Calculated properties

HSE06 predicts that C₉H₁₃ClNO₂P [P1̄] has a theoretical minimum direct band gap of 5.23 eV and a theoretical E_g^SOC of 5.22 eV. GW (G₀W₀@r2SCAN) predicts that Hf3SnO8 [P2] has a theoretical minimum direct band gap of 6.19 eV, a spectral weight of the quasiparticle peak at the VBM of 0.77, a Z factor at the conduction band edge of 0.83, a theoretical E_g^SOC of 6.05 eV and a theoretical SOC-corrected minimum direct gap of 6.18 eV. HSE06 predicts that trizirconium tetranitride [Pnma] has a theoretical minimum direct band gap of 1.98 eV and a theoretical E_g^SOC of 1.97 eV. In experiments on it, the band gap is 1.8 eV (optical absorption). In experiments on Zr3N4 (cubic Th3P4 type, I-43d), the band gap is 1.6 eV (direct; spectroscopy combined with theory, soft X-ray spectroscopy). r2SCAN+rVV10 predicts that Sb₃AsTe₆ [P2₁/m] has a theoretical minimum direct band gap of 0.26 eV and a theoretical E_g^SOC of 0.14 eV. r2SCAN+rVV10 predicts that C12H26Cl2N2O2 [P-1] has a theoretical minimum direct band gap of 5.99 eV. r2SCAN predicts that Li₂PdO₂ [Immm] has a theoretical minimum direct band gap of 2.15 eV. GW (G₀W₀@r2SCAN) predicts that monoclinic ScOF [P21/c] has a theoretical minimum direct band gap of 7.58 eV, a spectral weight of the quasiparticle peak at the VBM of 0.77 and a Z factor at the conduction band edge of 0.79. HSE06 gives SrY₂Se₄ [Pnma] a theoretical minimum direct band gap of 2.21 eV and a theoretical E_g^SOC of 2.15 eV.